[r2SCAN+rVV10] C8H6AgN3O2 (space group P21/c): layer exfoliation energy = 15.2 meV/Å², layer exfoliation energy (ΔE_exf) = 13 meV/atom, depth of the monolayer valence band maximum below the vacuum level = 4.78 eV, monolayer electron affinity χ = 2.37 eV, layer thickness between outermost atomic planes = 11.93 Å
[r2SCAN + spin-orbit coupling] Mg2Al2Se5 (space group P-3m1): intrinsic carrier conc. (T = 900 K) = 1.3e+15 per cm³
[PBE0] AgF (space group Pm-3m): calculated direct gap E_g^dir = 3.05 eV, calculated energy gap including spin-orbit interaction = 1.95 eV, density ρ = 7.72 g/cc, decomposition energy ΔE_d (compound minus competing phases) = 46 meV/atom [measured: AgF (Fm-3m): smallest direct gap 4.63 eV (single crystal, direct transition at zone centre), band gap 2.8 eV (4.8 K), density 7.076 g/cm³ (293 K)]
[r2SCAN+U] Sr2V2OF10 (space group Cmce): occupation n_3d per V atom = 2.8, occupied V 3d band center relative to the Fermi level = -4.20 eV, occupation n_2p per O atom = 4.4, occupied O 2p band center relative to the Fermi level = -3.70 eV, occupation n_2p per F atom = 5.6, occupied F 2p band center relative to the Fermi level = -4.94 eV
[r2SCAN meta-GGA] Ti3Co2In3 (space group P-62m): occupation n_3d per Ti atom = 2.9, occupied Ti 3d band center relative to the Fermi level = -1.74 eV, occupation n_3d per Co atom = 7.8, occupied Co 3d band center relative to the Fermi level = -2.14 eV, occupation n_5s per In atom = 1.1, occupied In 5s band center relative to the Fermi level = -6.31 eV
[r2SCAN meta-GGA] CoPt2Al4 (space group R-3m) (remark: metallic, and in good metals electrons carry most of the heat): B/G = 1.81, speed of sound (longitudinal) = 5.51 km s⁻¹, shear wave velocity = 3.10 km s⁻¹, mean sound velocity v_m = 3.45 km s⁻¹, Debye temperature T_D = 420 K, glass limit of κ_lat = 1.1 W/(m·K)
[r2SCAN+rVV10] LaCoSi (space group P4/nmm): average on-site force constant of La = 117 N/m, average on-site force constant of Co = 159 N/m, average on-site force constant of Si = 167 N/m
[r2SCAN meta-GGA] SrVN2 (space group P4/nmm): modulus of rigidity (G) = 49 GPa, elastic modulus (E) = 131 GPa
[r2SCAN+U+rVV10] RbTl2TiBr6 (space group P-1): effective mass m_n* for electrons 2° away from the a axis = 2.0 m₀, effective mass of electrons at an angle of 23° to the crystallographic c axis = 7.1 m₀, electron effective mass at 10° from the normal to the ac plane = 17 m₀
[DFT-LDA] ordered In0.25Al0.75P0.5Sb0.5 (space group Cm), +1% (001) biaxial strain: calculated bandgap = 0.88 eV
[r2SCAN meta-GGA] Ti2Co (space group Cmcm): average local spin moment of cobalt inside atom-centered spheres = 1.34 μB
[r2SCAN+rVV10 with HSE06 band edges] ZrNBr on BiITe (remark: this method failed a lab check: barrier for holes): E_v(bottom layer) - E_v(top layer) = 1.228 eV
[r2SCAN meta-GGA] Zr5Rh3 (space group P63/mcm): formation energy per atom = -0.64 eV atom⁻¹
[r2SCAN meta-GGA] La2Ag3InAl4 (space group P-4m2): plasma frequency ω_p = 4.47 eV, square root of the mean-square Fermi velocity = 6.55 ×10⁵ m/s, ρ·λ = 16.9 ×10⁻¹⁶ Ω m², plasma frequency along the direction where it is lowest = 3.40 eV, highest plasma frequency ω_p in any direction = 4.92 eV, ρ × λ (best axis) = 14.0 ×10⁻¹⁶ Ω m²
[r2SCAN and r2SCAN+rVV10] SrIn2Te2Se2 (space group Cccm): max. polar LO freq. = 223 cm-1
[r2SCAN+rVV10] Ni3In2Bi5 (space group I4/mmm): total magnetic moment per atom = 0.00 μB per atom
[r2SCAN meta-GGA] lanthanum dititanate (space group Cmc21): index of refraction for a-polarized light = 2.318, n_b = 2.217, refractive index for polarisation parallel to the c-axis = 2.275
[r2SCAN+rVV10] YCl4 (space group C2/m): formation energy per atom = -2.15 eV atom⁻¹
[HSE06 hybrid DFT] baddeleyite (zirconium oxide), complex of a substitutional La impurity at the Zr site and a substitutional Sr impurity at the Zr site (LaZr–SrZr) (remark: the host may rearrange around La_Zr–Sr_Zr(0); shallow levels aren't counted): highest stable charge state = 0 e
[r2SCAN meta-GGA] ordered CaAg2In0.5Al1.5 (space group P-4m2): occupation n_3p per Al atom = 2.7, occupied Al 3p band center relative to the Fermi level = -2.47 eV
[BEEF-vdW] NaFeO3 (space group R-3): formation energy per atom = -1.35 eV atom⁻¹
[r2SCAN meta-GGA] zinc bichromate (space group P21): mean Bader charge on zinc atoms = 1.48 e, mean Bader charge on chromium atoms = 2.21 e, mean Bader charge on oxygen atoms = -0.84 e
[r2SCAN+U] MnRhO4 (space group Cmmm): μ_0M = 0.41 T, spin polarization at the Fermi level = 64 %
[r2SCAN meta-GGA] Ti2TlC (space group P63/mmc): formation energy per atom = -0.68 eV atom⁻¹